Gold
Electron affinity: 2.31 eV

Mercury
Electron affinity: no stable anion

Thallium
Electron affinity: 0.32 eV

Lead
Electron affinity: 0.36 eV